| crystal | symmetry | case | functional | remark | result | lab value |
|---|---|---|---|---|---|---|
| MoPt2 | Immm | +1% biaxial strain in the (010) plane | DFT (PBEsol) | - | volume 15.0 Å³ per atom | unstrained MoPt2 (Immm): volume 14.77 Å³/atom (diffraction) |
| Zn–Sn–O glass (20 at.% Zn, 20 at.% Sn and 60 at.% O) | - | hydrogen on the oxygen site, mean over sites, Fermi level at the valence band's top, against H2 molecules and O2 molecules | HSE06 hybrid DFT | this method failed its lab check; a learned potential made the glass; only 2 of 6 sites gave a value; the carrier often lies away from the defect | formation energy (charge 0) 4.18 eV | - |